* Co2Al3 (space group I4/mmm, tetragonal), 3 GPa: PBEsol V/N 11.9 Å3/atom
* silicon(IV) sulfide (SiS2) (space group P2_1/c, monoclinic): r2SCAN+rVV10 V/N 24.4 Å3/atom [lab value: SiS2 (I-42d): volume 21.34 Å³/atom (diffraction)]
* Ca3Ag4In2 (space group C2/m): PBEsol V/N 23.7 Å3/atom
* PbSnCdSe3 (space group Imm2, orthorhombic): SevenNet-0 (machine-learned potential) V/N 27.1 Å3/atom
* Zr4C3P (space group R-3m, rhombohedral): TM V/N 14.2 Å3/atom
* BaZn3Sn4O12 (space group Im-3, cubic): r²SCAN V/N 11.8 Å3/atom
* Pb7SnSe8 (space group Fm-3m, cubic): HSE06 V/N 29.1 Å3/atom
* Eu(TeO3)I (space group P21/c): r2SCAN+rVV10 V/N 20.2 Å3/atom
* YScCuAg (space group F-43m, cubic): PBEsol V/N 19.9 Å3/atom
* L12 Fe3Ga (space group Pm-3m, cubic), uniaxially strained by -1.5% along [111]: PET-OMat-S (machine-learned potential) V/N 12.1 Å3/atom [lab value: unstrained Fe3Ga (Pm-3m): volume 12.67 Å³/atom (diffraction)]
* GaBNP (space group P3m1, trigonal): r²SCAN V/N 12.1 Å3/atom
* NaAlSnTeSe3 (space group P1), at 2 GPa: optB86b-vdW V/N 27.9 Å3/atom
* Nb6WSn (space group Pm-3, cubic): r²SCAN V/N 18.1 Å3/atom
* Hf3Rh4Pt (space group P4/mmm, tetragonal): PBEsol V/N 16.1 Å3/atom
* Sc3RuIr2Al3 (space group P-62m, hexagonal): LDA V/N 15.9 Å3/atom
* L12 Pd3Pt: r²SCAN V/N 15.0 Å3/atom